Computed values

monoclinic SiB2O5 (space group Cc, no. 9)
functional: GGA-PBE
D_calc: 2.18 g/cm³
cohesive energy (E_coh): 6.59 eV per atom

tetragonal TiNF (space group I4_1md, no. 109)
functional: r²SCAN
D_calc: 3.62 g/cm³
cohesive energy (E_coh): 5.80 eV per atom

tetragonal Ca4SbPO (space group I4mm, no. 107)
functional: r2SCAN+rVV10
D_calc: 3.31 g/cm³
formation energy ΔEcp relative to the most competing phases: 7 meV per atom
cohesive energy (E_coh): 4.48 eV per atom

cubic Ba2GdNiO6 (space group Fm-3m, no. 225)
functional: r2SCAN+U
D_calc: 6.96 g/cm³
D(EF): 0.57 per eV per atom

Cu4AsTe3 (space group Fmm2)
functional: r²SCAN
D_calc: 6.60 g/cm³
formation energy ΔEcp relative to the most competing phases: 74 meV per atom
cohesive energy (E_coh): 3.16 eV per atom
D(EF): 0.41 per eV per atom

Ti2CSn MAX phase
functional: GGA-PBEsol
D_calc: 6.462 g/cm³
average nearest-neighbour interatomic distance: 2.325 Å
lattice parameter a: 3.139 Å
lattice parameter c: 13.64 Å
mean distance d_avg of the 12 nearest atoms from the Sn site: 3.036 Å
experimental value: density = 6.36 g/cm³ (211 MAX phase, theoretical density from lattice parameters), a = 3.163, c = 13.675 Å

KVMoO6 (space group Cm)
functional: r²SCAN
D_calc: 3.57 g/cm³
formation energy ΔEcp relative to the most competing phases: 13 meV per atom
cohesive energy (E_coh): 5.47 eV per atom

orthorhombic Hg3SnF6 (space group Pnnm, no. 58), no spin
functional: r²SCAN
D_calc: 7.89 g/cm³
cohesive energy (E_coh): 2.93 eV per atom